Calculated properties

* CuAu3S2 (No. 166): DFT (r2SCAN) net spin moment 0.00 μB per atom
* Ag2Si2O5 (Pc): DFT (r2SCAN) ε_∞ 3.16, frequency of the lowest-lying optic mode at the zone centre 27 cm⁻¹, top of the phonon spectrum at Γ with the LO–TO correction applied 1255 cm⁻¹
* CeThN2Te (I4mm), temperature: 300: Boltzmann equation in PET-OMat, on a structure that the potential relaxed and DFT didn't direction-averaged lattice thermal conductivity at 300 K from the phonon BTE with a machine-learning interatomic potential 8.22 W m⁻¹ K⁻¹, phonon thermal conductivity in the direction of highest conductivity at 300 K from Boltzmann transport calculations with an ML potential 11.31 W m⁻¹ K⁻¹, MLIP-BTE phonon thermal conductivity at 300 K, minimised over all directions 2.04 W m⁻¹ K⁻¹, max-to-min anisotropy ratio of the phonon thermal conductivity at 300 K from BTE calculations with a machine-learned force field 5.55, mean lattice contribution to the thermal conductivity at 300 K with all elements monoisotopic (Boltzmann equation, machine-learnt potential) 8.38 W m⁻¹ K⁻¹, mean ratio of phonon linewidth to phonon frequency at 300 K from the Boltzmann equation with MLIP force constants 1.3 %
* bcc Li, (001) biaxial strain, ε = +0.8%: DFT (r2SCAN) DOS within ~0.2 eV of E_F 0.436 states/eV per atom, mean magnitude of the group velocity on the Fermi surface 9.292 10⁵ m/s, Drude ħω_p (rms average over x, y and z) 6.974 eV, ab-plane unscreened plasma frequency 6.963 eV, intraband plasma frequency ω_p (E ∥ c) 6.998 eV, bulk resistivity × MFP, directional mean 9.625 10⁻¹⁶ Ω m² [observed: unstrained Li (Im-3m): plasma energy 6.4 eV (by fitting optical data)]
* Tl2Sn2S3 (No. 15): r²SCAN+rVV10 volume 27.3 Å³ per atom
* ordered Cs0.75Rb0.25Si (No. 9): DFT (r2SCAN) net spin moment 0.00 μB per atom
* HfTi2O6 (C2): DFT (PBEsol) frequency of the lowest Γ-point optical mode (negative values denote imaginary frequencies) 52.47 cm⁻¹, orientationally averaged electronic relative permittivity ε_r,∞ 3.273, n_avg (long-wavelength limit, mean over directions) 1.809
* MoSe2, nanosheet, -3% equibiaxial in-plane strain: DFT (PBE) strain-induced change in total energy 26.19 meV/atom, average in-plane stress (tensile positive) -4.558 N/m
* FeMo2O7 (No. 2): r²SCAN+U ρ_calc 3.11 g/cm³
* B2 ScRu (Pm-3m): DFT (r2SCAN) volume 16.4 Å³ per atom [observed: volume 16.43 Å³/atom (diffraction)]
* Sm2Sb3Te (P4mm): DFT (r2SCAN) (remark: 4f moments left out) net spin moment 0.00 μB per atom
* B2 MgPd: DFT (PBEsol) volume 15.5 Å³ per atom [observed: volume 15.19 Å³/atom (diffraction)]
* KMgSiP2 (No. 12): r²SCAN+rVV10 ρ_calc 2.26 g/cm³, formation energy ΔE_cp relative to the most competing phases 25 meV/atom, cohesive energy of the solid 3.52 eV/atom
* YCu2 (P6/mmm): DFT (r2SCAN) modulus of elasticity in shear 20 GPa, E 55 GPa
* ordered Hf0.5Zr0.5O2 (No. 7): LAK calculated maximum bandgap in the neighbourhood of the Fermi energy 4.610 eV, calculated gap between the highest occupied and lowest unoccupied levels 4.610 eV
* Cs2SnI2Cl4 (No. 139): r²SCAN+rVV10 net spin moment 0.00 μB per atom
* Na2LiSe3 (Pm), no spin: hybrid DFT (HSE06) calculated direct gap E_g^dir 1.79 eV, ρ_calc 3.29 g/cm³
* KBr3 (No. 62): DD-r²SCANH with spin-orbit coupling bandgap difference (lowest direct − fundamental, DD-r2SCANH) 0.05 eV
* Fe4NiAl8 (No. 121): DFT (r2SCAN) enthalpy of formation -0.25 eV/atom
* TaRhCo2 (P4/mmm): DFT (PBEsol) volume 12.5 Å³ per atom
* Rb2Ti6O13 (No. 12): hybrid DFT (HSE06) calculated bandgap energy 4.67 eV
* ZrTiBr2 (P3m1): PET-OMat-S (machine-learned potential) (remark: doubtful: it includes the strain energy of another functional's geometry) enthalpy of formation -0.91 eV/atom
* CuTiCl2F4 (No. 119): r²SCAN+U volume 17.6 Å³ per atom
* ZnSc2Te5 (No. 156): DFT (PBEsol) volume 28.7 Å³ per atom
* FeZn13 (No. 12), (001) biaxial strain, ε = -0.8%: DFT (PBEsol) (remark: doubtful) strain-induced change in total energy 1.186 meV/atom
* Ag2Cu3Cl4Br (R3m): PET-OMat-S (machine-learned potential) bulk modulus B 40 GPa
* GaAsO3 (No. 2): r²SCAN+rVV10 bulk modulus B 22 GPa
* CuY (No. 221): DFT (PBE) DOS within ~0.2 eV of E_F 0.601 states/eV per atom, mean magnitude of the group velocity on the Fermi surface 5.690 10⁵ m/s, isotropic shear modulus μ (Hill approximation) 35.17 GPa, aggregate Young's modulus Y (VRH) 90.36 GPa, elastic constant C11 114.1 GPa, elastic constant C12 47.79 GPa [observed: C11 113.4 GPa (300 K, experiment quoted from Morris et al. 2004), C12 47.7 GPa]
* Ba2CoF6 (No. 139): DFT (r2SCAN) ρ_calc 5.49 g/cm³, cohesive energy of the solid 5.10 eV/atom
* LiZrPtZn (No. 216): DFT (PBEsol) net spin moment 0.00 μB per atom
* Si: silicon with 2 Pd and 1 H added, in charge state −1, structure 857d51: DFT (r2SCAN) energy change from the start -0.35 eV
* Mn5O4F2 (No. 115): r²SCAN+U ρ_calc 4.32 g/cm³